Computed values

According to DFT-PBEsol, ZrRuBi (F-43m) has a phonon-limited electrical resistivity at 300 K in the lowest-resistivity direction of 55.25 uOhm cm, a ratio of the resistivity along the least conductive direction to that along the most conductive of 1.00, an electron-phonon resistivity at 77 K in the Ziman approximation of 9.88 uOhm cm, a temperature coefficient of resistivity (TCR) due to electron-phonon scattering at 300 K of 0.35 % per K, a Drude scattering time τ at 300 K of 5.2 fs and an unscreened plasma energy ħω_p calculated with the PBEsol functional of 4.11 eV.

According to r²SCAN+rVV10, RbScBr3 (P63/mmc) has a mass density of 4.03 g/cm³, a formation energy with respect to competing phases of 10 meV per atom, a cohesive energy per atom of 3.78 eV atom⁻¹ and a DOS at EF of 0.39 per eV per atom.

At the DFT (r2SCAN) level, cubic antiperovskite Ca3BiN shows an E_f of -1.22 eV atom⁻¹.

At the DFT-PBE level, the (10-10) surface of BaTaS3 (P63/mmc) (6.0 Å film) shows a surface energy per unit area of 0.24 J m-2.

At the DFT (r2SCAN) level, Pd2InAl (Fm-3m) shows a width of the transparency window above the lowest plasmon of 0.00 eV, a width of the hyperbolic energy window of 0.00 eV, a chroma in the L*a*b* color space of 36, a lightness index L* of 67, a redness (a*) of 36 and a b* of 1.

At the DFT (LDA) level, Li2IBr (P4/mmm) shows a cell volume per atom of 21.8 Å^3/atom.

At the r²SCAN+rVV10 level, Tl2PdI4 (P21/c) shows an E_f of -0.50 eV atom⁻¹.

At the DFT (LDA) level, Sr2(BH4)I3 (P3m1) shows an E_f of -1.00 eV atom⁻¹.

As measured, Na2O (Fm-3m) has a volume of 14.25 Å³/atom (diffraction). According to PET-OMAD-S (machine-learned potential), Na2O (Fm-3m) has a cell volume per atom of 14.2 Å^3/atom.

According to DFT-PBEsol, ScGaN2 (P3m1) has an orientationally averaged effective hole mass (harmonic average) of 2.299 mₑ, a G_VRH of 58.13 GPa, an isotropic Young's modulus in the Voigt–Reuss–Hill (VRH) scheme of 155.3 GPa, a second-order elastic constant C11 of 259.6 GPa and a second-order elastic constant C12 of 121.3 GPa.

At the Tersoff (force field) level, GeSi3 (Fmm2) (+2% uniaxial strain parallel to [100]) shows an elastic strain energy of 4.541 meV per atom and a uniaxial normal stress (compression negative) of 3.314 GPa.

At the DFT-PBEsol level, GaAlN2 (R3m) shows a theoretical VBM–CBM gap of 2.64 eV.

At the r²SCAN+rVV10 level, Sr5Cd2Se7 (C2/m) (temperature: 300) shows a τ_4ph⁻¹/τ_tot⁻¹ for heat-carrying modes (r2SCAN-BTE, T = 300 K) of 20 % and a thermal-conductivity-weighted median phonon mean free path at 300 K from r2SCAN BTE calculations of 4.4 nm.

At the DFT (r2SCAN) level, ScBeC2 (Amm2) shows a mass density of 3.32 g/cm³, a formation energy with respect to competing phases of 217 meV per atom, a cohesive energy per atom of 5.99 eV atom⁻¹ and a DOS at EF of 0.40 per eV per atom.

According to r²SCAN+rVV10, NiRe2O8 (P-3m1) has a mass density of 5.63 g/cm³ and a formation energy with respect to competing phases of -87 meV per atom.

Experimentally, SnI2 (C2/m) has a cohesive energy of 2.27 eV per atom (heats of formation). Experimentally, SnI2 (monoclinic, C2/m) has a density of 5285 kg/m³ (298 K). According to r²SCAN+rVV10, SnI2 (P-3m1) has a mass density of 5.07 g/cm³, a formation energy with respect to competing phases of -187 meV per atom and a cohesive energy per atom of 2.65 eV atom⁻¹.

At the hybrid DFT (HSE06) level, ThTi2O6 (P-31m) shows a theoretical VBM–CBM gap of 4.87 eV.

According to hybrid DFT (HSE06), Co3MnF12 (P-1) has a mass density of 3.67 g/cm³.

When CaTaN2 (R-3m) is measured, the formation enthalpy is -643.7 kJ/mol (powder, high-temperature oxide melt drop solution calorimetry). At the DFT-PBEsol level, CaTaN2 (Fd-3m) shows an E_f of -1.38 eV atom⁻¹.

As measured, Fe3RhN (Pm-3m) has a net moment of 1.66 μB/atom (from the saturation magnetisation). According to r²SCAN+rVV10, antiperovskite Fe3RhN (Pm-3m) has a maximum magnetic moment on an individual atom of 2.73 μ_B, a saturation magnetisation μ_0M_s of 1.99 T, a magnitude of the spin polarisation P at the Fermi energy of 77 % and an energy by which FM order is favored over the best competing order of 120 meV per magnetic atom.

According to hybrid DFT (HSE06), Ca2GeICl4 (P-3m1) has a theoretical smallest direct band-gap energy Eg,dir of 0.29 eV.

At the PET-OMAD-S (machine-learned potential) level, Ga2PN (P-4m2) shows a shear sound speed (polycrystalline) of 3.619 km s⁻¹ and a ΘD (elastic) of 481.8 K.

According to DFT-PBEsol, La6YTh (Fm-3m) has a cell volume per atom of 33.1 Å^3/atom.

According to PET-MAD-S 1.6 (machine-learned potential), cubic LuH2 (under biaxial strain of +1.5% in the (001) plane) has an elastic strain energy of 3.103 meV per atom and a mean in-plane stress (negative in compression) of 3.172 GPa.

At the DFT (r2SCAN) level, Nb2CSi (P-6m2) shows a ρ(300 K) of 62.5 uOhm cm.

Experiment gives MgO (Fm-3m) a volume of 9.35 Å³/atom (300 K, diffraction). According to DFT (r2SCAN), MgO (Fm-3m) has a cell volume per atom of 9.2 Å^3/atom.

At the DFT (r2SCAN) level, NbSiTe (P4/nmm) shows a flat-surface solar absorptance of 57 %, a localised surface plasmon Q factor (−ε1/ε2) for 633 nm light of 0.00, a reflectance (633 nm) of 39 % and a luminous transmittance in daylight (10 nm film) of 31 %.

According to DFT (r2SCAN), Ta2WCP (Cmcm) has an E_f of -0.52 eV atom⁻¹.

At the DFT-PBEsol level, ZrTaGe2Si2 (P2) ((2,2) superlattice) shows an electronic density of states near the Fermi level (within about 0.4 eV) of 0.288 states/eV per atom.

According to HSE06@PBE, Sn2PtS6 (P-3m1) has a theoretical VBM–CBM gap of 1.35 eV.

According to DFT-PBEsol, Na3Sc2InS6 (C2/m) has a mean bond length at the In site for 6-fold coordination of 2.629 Å and a mean bond length at the Sc site for 6-fold coordination of 2.587 Å.

According to PET-OMat-S (machine-learned potential), B2NP (Pmc2_1) has a ΘD (elastic) of 1297 K.